DFT results

## Hf3AuIn2 (space group P4/mmm)
r2SCAN results
electron occupation of the 5d subshell per hafnium atom: 3.1
DOS-weighted average of E − EF over occupied Hf 5d states: -2.00 eV
electron occupation of the 5d subshell per gold atom: 9.5
DOS-weighted average of E − EF over occupied Au 5d states: -5.38 eV
electron occupation of the 5s subshell per indium atom: 1.0
DOS-weighted average of E − EF over occupied In 5s states: -6.38 eV

## ordered In0.5Al0.5As (space group R3m)
r2SCAN and r2SCAN+rVV10 results
remark: signs depend on the cell's orientation
ionic contribution to the Pockels coefficient r33: 0.78 pm/V
ionic contribution to the Pockels coefficient r22: -0.56 pm/V
ionic contribution to the Pockels coefficient r51: -0.28 pm/V
ionic contribution to the Pockels coefficient r13: -0.51 pm/V

## ordered TaSnS3.5Se0.5 (space group P3m1), uniaxial strain ε = -1.5% along [11-20]
rVV10 results
min. optical phonon freq. at Γ (imag. as negative): 17.40 cm⁻¹

## CrVTe4 (space group C2/m)
r2SCAN+rVV10 results
V quadrupolar coupling constant CQ (absolute value): 4.94 MHz
highest-frequency V NQR line: 0.989 MHz

## alpha-GeSe (space group Pnma), O substituting for Se, 1 in 16
RS-DDH results
computed largest eigenvalue gap in the neighborhood of the Fermi level: 1.416 eV
computed HOMO-LUMO energy gap ΔEHL: 1.416 eV
experiment: undoped GeSe (Pnma): band gap 1.0 eV (single crystal, optical absorption)

## FeH10C8O12 (space group P-1)
r2SCAN+U+rVV10 results
electric field gradient Vzz at Fe: 16.4 ×10²¹ V/m²
asymmetry parameter η of the Fe EFG tensor: 0.22

## TaNiRuPt (space group Pmmm)
r2SCAN results
m(Ta): -0.08 Bohr magnetons
m(Ni): 0.49 Bohr magnetons
m(Ru): 0.28 Bohr magnetons
m(Pt): 0.12 Bohr magnetons

## CaMnIn4Se8 (space group R3m)
HSE06 results
computed direct band gap: 0.08 eV

## Tl3SbS3 (space group R3m), H(i) defect
HSE06 results
ε(+/−) − Ev: 1.47 eV
Ec − ε(+/−): 0.46 eV

## Hf3ZrC4 (space group Cmmm), dilute Cu solute
r2SCAN results
enthalpy of solution of Cu: 2.49 eV
solution energy of Cu at the solubility limit: 2.52 eV
Cu-induced volume change per dopant atom: 10.0 Å³
excess of the dissolution enthalpy at saturation over its element-referenced value: 0.03 eV

## SrLaAgSe2S (space group Cmcm), electrons as charge carriers
r2SCAN + spin-orbit coupling results
largest ratio of power factor to scattering time at room temperature: 4.2 ×10¹⁰ W/(m K² s)
largest ratio of power factor to scattering time at 600 K: 12 ×10¹⁰ W/(m K² s)
largest ratio of power factor to scattering time at 900 K: 21 ×10¹⁰ W/(m K² s)

## KAg2UCl8 (space group P-1)
r2SCAN+U results
me*: 11.00 m_e